First-principles data

crystal, space group, case, measured, theory, result
TiTa₂Si₂, No. 127, "Si-site Ge, 1 of 12 replaced", -, vdW-DF-cx, density of states N(E) averaged over approximately E_F ± 0.4 eV 0.362 states/eV per atom
L10 NiPt, No. 123, -, "Ni0.5Pt0.5 (alloy, Fm-3m): ordered moment 0.28 μB (for Ni, magnetic diffuse neutron scattering)", DFT-r2SCAN, density of states N(E) averaged over approximately E_F ± 0.4 eV 1.034 states/eV per atom; spin polarization near E_F -59.47 %; maximum site-projected spin moment 0.954 μ_B